DFT results

A (10-10) slab of GeNb3Si2Ti3 [P-62m, #189] (17.7 Å film) was studied in HSE06, where its calculated VBM–CBM gap equals 0.0 eV. AgAuIn2Se4 [I-4] was studied in HSE06, where its calculated VBM–CBM gap equals 0.4 eV. Within HSE06+D3(BJ), ScBiO2I2 [P4mm] is found to have a calculated VBM–CBM gap of 3.0 eV. Within r²SCAN+U, Br8CeRbZn2 [R-3, #148] is found to have a calculated VBM–CBM gap of 2.1 eV. Within G₀W₀@HSE06 with spin-orbit coupling, BaLa4O15Ti4 [P3c1, #158] (start: HSE06) is found to have a calculated VBM–CBM gap of 5.2 eV. Measurements on BaLa4O15Ti4 (P-3c1) find a band gap of 3.85 eV (powder, diffuse reflectance onset). Within r2SCAN, CoCu [R-3m, #166] is found to have a calculated VBM–CBM gap of 0.0 eV. Within PBEsol+D3(BJ), C-type lutetium disilicate (-1.5% biaxial strain in the (100) plane) is found to have a calculated VBM–CBM gap of 4.6 eV. Measurements on unstrained Lu2Si2O7 (C2/m) find an optical gap of 7.15 eV (10 K, exciton peak in synchrotron VUV luminescence excitation). Within HSE06, AcCrO4Sr [I4mm, #107] is found to have a calculated VBM–CBM gap of 3.9 eV. Within HSE06, rock-salt barium monosulfide is found to have a calculated VBM–CBM gap of 3.1 eV. Experimentally, BaS (Fm-3m) has a band gap of 4.0 eV. WSi2 [Pnma] (-1.6% biaxial strain in the (001) plane) was studied in HSE06, where its calculated VBM–CBM gap equals 0.0 eV. Measurements on WSi2 (hexagonal, P6222) find a band gap of 0.4 eV (film, thermal gap from intrinsic region above 800 K, metastable phase, sheet resistivity vs temperature). Ca2MoO5 [C2, #5] was studied in GW (G₀W₀@r²SCAN), where its calculated VBM–CBM gap equals 5.2 eV. Within HSE06, LaCu3Pd4O12 [Im-3] is found to have a calculated VBM–CBM gap of 0.0 eV. O9Pb3RuTiZr [Amm2, #38] (-1.2% biaxial strain in the (100) plane) was studied in WC, where its calculated VBM–CBM gap equals 0.0 eV. Within HSE06, tetraindium tritelluride [R-3m, #166] is found to have a calculated VBM–CBM gap of 0.0 eV. Measurements on In4Te3 (Pnnm) find a band gap of 0.46 eV. Within PBE0, InGa4Sb5 [R3m] (+2.4% biaxial strain in the (0001) plane, other dimensions held) is found to have a calculated VBM–CBM gap of 0.6 eV. MgN3Zr2 [Pnma, #62] was studied in HSEsol, where its calculated VBM–CBM gap equals 0.0 eV.